compound  symmetry  measured  theory  result
orthorhombic Be₂SnSiSbAs₃  P222₁, No. 17  -  r²SCAN+rVV10  modulus of rigidity 49 GPa; Young's modulus 120 GPa
tetragonal urea (CH₄ON₂)  -  optical gap 6.18 eV (optical data)  hybrid DFT (HSE06)  calculated smallest direct gap 6.65 eV; calculated E_g^SOC 6.65 eV
CuMnScSe3  P21/m  -  hybrid DFT (HSE06)  calculated VBM–CBM gap 1.16 eV
Cu3SbS4  Pmn21  -  HSE06+SOC  electron effective mass m* 0.14 m_0
monoclinic CaIrGaSn  C2/m, No. 12  -  DFT (r2SCAN)  density of electronic states at ε_F 0.41 per eV per atom
tetragonal Hg₂SiTe₄  I4̄, No. 82  -  r²SCAN+rVV10  energy separation ΔE to the next valence band 0.00 eV
Ca2PdCu4Ge3  P-4m2  -  DFT (r2SCAN)  imaginary part of the interband dielectric function at 3 eV 7.9; imaginary part of the interband dielectric function at 5 eV 6.2
Ga2S3  Cm  Ga2S3 (γ, F-43m): static permittivity 7.5 (298 K, infrared reflectivity)  DFT (r2SCAN)  average static dielectric constant 8.1; average polar optical phonon (POP) energy 33 meV; ⟨ħω_ph⟩ 29 meV